RbAsH₂ (Cm, No. 8), in the CsAsH₂ lattice by r²SCAN => lowest q = 0 optical phonon frequency ν_opt (minus sign if imaginary) 31.57 cm⁻¹
V₇Nb₃O₂₀(110) slab (P1, No. 1) by r²SCAN => specific surface energy 0.83 J m⁻²
Ti3Cu3O (Fd-3m) by r²SCAN => Ti 3d orbital occupancy per atom 2.9, band center ε_3d − E_F of occupied Ti states -1.92 eV, Cu 3d orbital occupancy per atom 9.7, band center ε_3d − E_F of occupied Cu states -3.36 eV, O 2p orbital occupancy per atom 4.9, band center ε_2p − E_F of occupied O states -7.73 eV
BiRhSr₃ (C2/m, No. 12) by r²SCAN+rVV10 => formation enthalpy -0.57 eV per atom
zircon-type ZrSiO₄ by r²SCAN, harmonic => lowest optical phonon frequency ω_opt(Γ) in r2SCAN (< 0 if imaginary) 138 cm⁻¹, r2SCAN wavenumber of the highest optical mode at Γ excluding the non-analytical term 1011 cm⁻¹, DFT (r2SCAN) frequency of the lowest-lying period-doubling lattice mode (imaginary taken as negative) 101 cm⁻¹, frequency of the most unstable phonon mode from r2SCAN (negative, or 0 if all modes are stable) 0 cm⁻¹, highest r2SCAN phonon frequency 1107 cm⁻¹, avg. phonon freq. (DFT, r2SCAN) 477 cm⁻¹ [experiment: highest zone-centre phonon = 1008 cm⁻¹ (zircon, tetragonal, Raman spectroscopy)]
Nb2VFe5B2 (P4/mbm) by r²SCAN => absolute value of eQV_zz/h at the vanadium nucleus 1.43 MHz, highest pure quadrupole resonance frequency of vanadium 0.306 MHz, principal component of the electric field gradient at the boron site -0.21 ×10²¹ V/m², (V_xx − V_yy)/V_zz at the B site 0.68, absolute value of eQV_zz/h at the boron nucleus 0.211 MHz, highest pure quadrupole resonance frequency of boron 0.113 MHz
Ga₄Cu₄Pd (I4/mmm, No. 139) by r²SCAN => real part of the relative permittivity at 633 nm -16, imaginary part of the dielectric function at 633 nm 17
diboron trioxide (B₂O₃) (P2₁2₁2₁, No. 19) by r²SCAN => hole effective mass along the c axis 3.6 m0, m*_h,a 5.6 m0, m*_h,b 10 m0
Rh₄TiLa₂Sb₃ (P4̄m2, No. 115) by r²SCAN => size of the spin moment per titanium atom with spin-orbit interaction included 0.70 μ_B, total spin magnetization with SOC 1.73 μB per formula unit
Zn₃Pt₂Zr₂ (C2/m, No. 12) by r²SCAN => Zr 4d contribution to N(E_F) in states per eV per Zr atom 0.89, Pt 5d contribution to N(E_F) in states per eV per Pt atom 0.17, Zn 3d contribution to N(E_F) in states per eV per Zn atom 0.011
Sn₄CaSrSe₆ (C2/m, No. 12) by GGA-PBEsol (remark: doubtful) => mean high-frequency relative permittivity 19.07, isotropically averaged refractive index n(λ → ∞) 4.367
CuGeSbO₅ (C2/c, No. 15) by r²SCAN => principal component of the electric field gradient at the copper site 7.10 ×10²¹ V/m², (V_xx − V_yy)/V_zz at the Cu site 0.72, absolute value of eQV_zz/h at the copper nucleus 37.7 MHz, highest pure quadrupole resonance frequency of copper 20.5 MHz, principal component of the electric field gradient at the germanium site 4.85 ×10²¹ V/m², (V_xx − V_yy)/V_zz at the Ge site 0.06